Computed values

Formula & Space group & System & Theory & Result & measured \\
\hline
Pd3In8Ga & Pm-3m & - & DFT-r2SCAN & unscreened free-carrier plasma energy ħω_p 6.03 eV; energy of the lowest plasmon mode 11.97 eV; −ε$_{1}$/ε$_{2}$ at 633 nm 0.60; opaque-surface solar absorptance α$_{sol}$ 24 %; VLT (10 nm film) 17 %; average interband ε₂ between 800 and 2500 nm 55 & - \\
BaCaCuF$_{6}$ & Imma & - & r2SCAN+U & EFG V$_{zz}$ (Ba) -10.8 ×10²¹ V/m²; Ba-site field-gradient asymmetry parameter 0.86; magnitude of C$_{Q}$(Ba) 61.5 MHz; highest zero-field quadrupole resonance frequency of the Ba nuclei 34.4 MHz; EFG V$_{zz}$ (Ca) -3.43 ×10²¹ V/m²; Ca-site field-gradient asymmetry parameter 0.94 & - \\
Mg$_{4}$ZrAg & P4/mmm & (100) surface, top layer Mg$_{2}$Ag, then Mg$_{2}$Zr & DFT-r2SCAN & work function Φ 3.57 eV & - \\
Na$_{2}$Ir(OH)$_{6}$ & P-1 & - & r2SCAN+rVV10 & Ir 5d PDOS per atom integrated over occupied states 6.8; centre of gravity of the occupied Ir 5d states with respect to the top of the valence band -3.15 eV; O 2p PDOS per atom integrated over occupied states 5.0; centre of gravity of the occupied O 2p states with respect to the top of the valence band -4.54 eV; H 1s PDOS per atom integrated over occupied states 0.3; centre of gravity of the occupied H 1s states with respect to the top of the valence band -7.23 eV & - \\
Ba$_{3}$Ag$_{2}$Al$_{4}$ & C2/m & - & DFT-r2SCAN & second-order elastic constant C$_{11}$ 65.1 GPa; second-order elastic constant C$_{12}$ 18.1 GPa; second-order elastic constant C$_{13}$ 22.3 GPa; second-order elastic constant C$_{22}$ 83.9 GPa; second-order elastic constant C$_{23}$ 15.3 GPa; second-order elastic constant C$_{33}$ 66.3 GPa & - \\
AgAu$_{3}$Sn$_{2}$ & Cmcm & - & DFT-r2SCAN & Ag 4d partial density of states at the Fermi level per eV per Ag atom 0.037; Au 5d partial density of states at the Fermi level per eV per Au atom 0.093; Sn 5s partial density of states at the Fermi level per eV per Sn atom 0.071; Sn 5p partial density of states at the Fermi level per eV per Sn atom 0.54 & - \\
chalcopyrite CdSiP$_{2}$ & - & - & DD-PBE0 & computed largest energy gap near the Fermi level 1.890 eV; computed energy gap between occupied and unoccupied states 1.890 eV & band gap 2.2 eV \\
LuNbO$_{4}$(110) [C2/c]/BP(110) [F-43m] & - & - & r2SCAN+rVV10 & ideal work of separation 0.967 J/m²; shortest interatomic distance across the interface 1.49 angstrom; interface dipole -1.37 eV & - \\
Nb$_{7}$Au & P4/mmm & - & PET-OMAD-S (machine-learned potential) & minimum optical phonon frequency ω$_{min}$ at the Γ point (imaginary modes negative) 97.71 cm⁻¹ & - \\
Li$_{2}$PuMo$_{2}$O$_{10}$ & P-1 & - & r2SCAN+U & EFG V$_{zz}$ (Li) 0.109 ×10²¹ V/m²; Li-site field-gradient asymmetry parameter 0.54; magnitude of C$_{Q}$(Li) 0.105 MHz; highest zero-field quadrupole resonance frequency of the Li nuclei 0.055 MHz; EFG V$_{zz}$ (Mo) 3.46 ×10²¹ V/m²; Mo-site field-gradient asymmetry parameter 0.67 & - \\
PaPuV$_{2}$O$_{8}$ & P1 & - & r2SCAN+U & V–O nearest-neighbor distance 1.83 angstrom; Pa–O nearest-neighbor distance 2.15 angstrom; Pu–O nearest-neighbor distance 2.25 angstrom & - \\
Ba$_{2}$YS$_{3}$ & C2/m & (010) surface, 18.9 Å film & DFT-PBEsol & work function Φ 2.63 eV & - \\